DFT results

PET-OMat-S (machine-learned potential) run on intermetallic YNiAl5 (space group P4/mmm, #123) finished: C44 = 55.98 GPa, VRH Poisson's ratio = 0.210
r2SCAN run on ordered Hf0.75Zr0.25O2 (space group P1, #1) (remark: signs depend on the cell's orientation) finished: nonlinear optical coefficient d22 = -7.52 pm/V, nonlinear optical coefficient d23 = 4.65 pm/V, nonlinear optical coefficient d16 = 2.74 pm/V, nonlinear optical coefficient d31 = -0.29 pm/V, nonlinear optical coefficient d11 = 0.22 pm/V, nonlinear optical coefficient d14 = 0.17 pm/V
r2SCAN run on Li2PtGe2 (lithium platinum germanide) (space group Immm, #71) finished: formation enthalpy = -0.47 eV atom⁻¹
an estimate of Ce³⁺'s light (PBEsol ΔSCF and a learned potential's force constants, scaled to measurement) run on Gd12Al17Si3O45N3 (space group P1, #1), site: Gd1 finished: estimated Ce³⁺ 5d→4f emission energy = 1.64 eV
r2SCAN+rVV10 run on In2Te3 (indium telluride) (space group Imm2, #44) finished: ρ = 5.64 g/cm3, energy of cohesion = 2.97 eV atom⁻¹ [lab value: In2Te3 (F-43m): cohesive energy 2.72 eV per atom (heats of formation); In2Te3 (α, sphalerite, F-43m): density 5.79 g/cm³]
r2SCAN run on CaC2O2N2 (space group R3c), at 300 K finished: force from third-order IFCs as % of that from second-order IFCs at classical thermal displacements = 11, Γ_4ph as a percentage of Γ_total for heat-carrying phonons = 22, Wigner coherence term as a percentage of total κL = 70
r2SCAN run on PrCuAl (space group P-62m) finished: elastic modulus c11 = 98.7 GPa, elastic modulus c12 = 47.4 GPa, elastic modulus c13 = 64.4 GPa, elastic modulus c33 = 117 GPa, elastic modulus c44 = 48.5 GPa
r2SCAN run on rhombohedral K2LiAlF6 finished: K 3p orbital occupancy per atom = 6.0, DOS-weighted average of E − E_VBM over occupied K 3p states = -9.25 eV, Al 3p orbital occupancy per atom = 0.5, DOS-weighted average of E − E_VBM over occupied Al 3p states = -2.81 eV, F 2p orbital occupancy per atom = 5.8, DOS-weighted average of E − E_VBM over occupied F 2p states = -1.45 eV
HSE06 with spin–orbit coupling run on Se (space group C222_1, #20), electrons in the conduction band finished: S at carrier concentration 1e+18 cm⁻³ and T = 900 K = -762 μV K⁻¹, S at carrier concentration 1e+19 cm⁻³ and T = 900 K = -564 μV K⁻¹, S at carrier concentration 1e+20 cm⁻³ and T = 900 K = -369 μV K⁻¹, S at carrier concentration 1e+21 cm⁻³ and T = 900 K = -187 μV K⁻¹
r2SCAN run on TlCu6O8Br (space group Fm-3m, #225) finished: magnitude of e²qQ/h at the O site = 5.25 MHz, O NQR frequency ν_NQR (highest line) = 1.57 MHz
r2SCAN run on Li2MnSnS4 (lithium manganese tin sulfide) (space group Pc, #7), T/K = 300 finished: phonon thermal conductivity in the a direction inside one 100 nm grain = 4.2 W/m-K, phonon thermal conductivity in the b direction inside one 100 nm grain = 3.1 W/m-K, intragrain lattice thermal conductivity along c for a grain size of 100 nm = 3.6 W/m-K
r2SCAN run on Sr3BeO4 (strontium beryllium oxide) (space group R-3c, #167), (10-14) surface plane finished: surface energy σ = 0.94 J m-2
r2SCAN+rVV10 run on vertical Mo0.5W0.5Se2/WSeS heterostructure of monolayers finished: interfacial binding energy (Eb) = 17.5 meV/Å², separation between the two sheets = 3.47 Å, interfacial dipole = -0.0279 eV
r2SCAN run on TiGe2O6 (space group C2/c, #15) finished: frequency of the strongest IR mode = 671 cm⁻¹, integrated molar absorption coefficient of the strongest IR band = 1770 km/mol, infrared intensity sum = 9156 km/mol, frequency of the highest polar LO mode = 995 cm⁻¹
r2SCAN+rVV10 run on ScH2Br (space group R-3m, #166) finished: average QTAIM charge of Sc = 1.82 e, average QTAIM charge of H = -0.60 e, average QTAIM charge of Br = -0.62 e
PBEsol+DMFT at 600 K with a fixed double counting run on Ca5Pd3N5 (calcium palladium nitride) (space group P4/mmm, #123), double counting: fixed, bands: pbesol, kelvin: 600 finished: relative DMFT spectral weight of the magnetic ions at the poorer gap edge (taken as 0 for no gap or a gap set by a wide band) = 0.00 %
r2SCAN run on intermetallic Ni4Cu3Zn2 (space group C2/m, #12) finished: V/N = 11.2 Å³ per atom
r2SCAN run on RbTa2O5F (space group I-4m2) finished: theoretical electronic band gap = 4.13 eV
r2SCAN run on La2Y3Ni2 (space group C2/m) finished: elastic modulus c11 = 71.3 GPa, elastic modulus c12 = 27.5 GPa, elastic modulus c13 = 27.1 GPa, elastic modulus c22 = 81.6 GPa, elastic modulus c23 = 20.7 GPa, elastic modulus c33 = 67.9 GPa
DD-RSH-CAM run on zircon-type HfSiO4, Hf interstitial finished: ZPL (e⁻ capture at q = +4) = 4.58 eV, average vibrational quantum for electron capture by a centre of charge +4 = 56 meV, spectral width of the emission at T = 300 K (e⁻ capture, initial q = +4) = 0.78 eV
PBEsol+SOC run on Ca4ZnCuO6 (calcium zinc copper oxide) (space group C2/m, #12) finished: net spin moment = 0.08 Bohr magnetons per atom
r2SCAN run on NbV5Sb2 (niobium vanadium antimonide) (space group P-4m2, #115), 121Sb Mössbauer effect finished: Sb isomer shift relative to InSb = 3.49 mm/s, quadrupolar coupling constant at the Sb nucleus = 1.46 mm/s, EFG Vzz (Sb) = -3.32 ×10²¹ V/m², ηQ(Sb) = 0.15
r2SCAN+rVV10 run on BaAsSe3 (space group P2_1/c, #14) finished: average QTAIM charge of Ba = 1.49 e, average QTAIM charge of As = 0.49 e, average QTAIM charge of Se = -0.66 e
r2SCAN with HSE06 band edges run on 4H-ZnS (space group P63mc), S on Zn's site, site 2b at 1/3 2/3 0.25, in the growth that favours it most finished: formation energy in the +2 charge state with the Fermi level at the valence band maximum = 1.56 eV, formation energy in the +1 charge state with the Fermi level at the valence band maximum = 1.72 eV, formation energy in the 0 charge state with the Fermi level at the valence band maximum = 2.39 eV, formation energy in the -1 charge state with the Fermi level at the valence band maximum = 4.35 eV, formation energy in the -2 charge state with the Fermi level at the valence band maximum = 6.69 eV